Calculated properties

## tetragonal WNi4Al3 (space group I4/mmm)
GGA-PBEsol results
remark: without LO-TO splitting
highest Γ-point phonon frequency: 372 cm^-1

## orthorhombic Cu2SnTe3 (space group Imm2), +3% biaxial strain in the (010) plane, other dimensions held
PET-OMAD-S (machine-learned potential) results
remark: without LO-TO splitting
highest Γ-point phonon frequency: 165 cm^-1

## cubic AlTe (space group Fm-3m), -0.75% uniaxial strain along [001]
HSE results
remark: without LO-TO splitting
highest Γ-point phonon frequency: 154 cm^-1

## orthorhombic Al3NP2 (space group Imm2), at 20 GPa
r²SCAN results
remark: without LO-TO splitting
highest Γ-point phonon frequency: 785 cm^-1

## CaAl2Si2-type BaCd2As2, at 0.5 GPa
r²SCAN results
remark: without LO-TO splitting
highest Γ-point phonon frequency: 165 cm^-1

## MgBeSi2As4 (space group I-4)
r²SCAN results
remark: without LO-TO splitting
highest Γ-point phonon frequency: 477 cm^-1

## NbSi2 (space group Cmcm), +2.4% biaxial strain in the (001) plane
r²SCAN results
remark: without LO-TO splitting
highest Γ-point phonon frequency: 427 cm^-1

## rhombohedral ordered Mg0.25Hg0.75Te (space group R3m)
r²SCAN results
remark: without LO-TO splitting
highest Γ-point phonon frequency: 251 cm^-1

## monoclinic NiWO4
r2SCAN+U, harmonic results
remark: without LO-TO splitting
highest Γ-point phonon frequency: 893 cm^-1
experimental value: highest zone-centre phonon = 890 cm⁻¹ (wolframite, monoclinic P2/c, powder, Raman spectroscopy)

## Ti2InC MAX phase
r2SCAN, harmonic results
remark: without LO-TO splitting
highest Γ-point phonon frequency: 632 cm^-1

## rhombohedral ordered CdS0.75Se0.125Te0.125 (space group R3m), -2% uniaxial strain along [0001]
r²SCAN results
remark: without LO-TO splitting
highest Γ-point phonon frequency: 295 cm^-1

## triclinic ordered Al0.5In0.5GaS2Se (space group P1)
HSE results
remark: without LO-TO splitting
highest Γ-point phonon frequency: 433 cm^-1

## rhombohedral Pb3SnS4 (space group R-3m), +2.4% biaxial strain in the (0001) plane
BEEF-vdW results
remark: without LO-TO splitting
highest Γ-point phonon frequency: 218 cm^-1

## tetragonal FeCo2AlC (space group P4/mmm), -1% biaxial strain in the (100) plane
GGA-PBEsol results
remark: without LO-TO splitting
highest Γ-point phonon frequency: 739 cm^-1

## orthorhombic SrLaAgSe2S (space group Cmcm)
r2SCAN+rVV10 results
remark: without LO-TO splitting
highest Γ-point phonon frequency: 249 cm^-1

## hexagonal UO3 (space group P6/mmm)
GGA-PBEsol results
remark: without LO-TO splitting
highest Γ-point phonon frequency: 646 cm^-1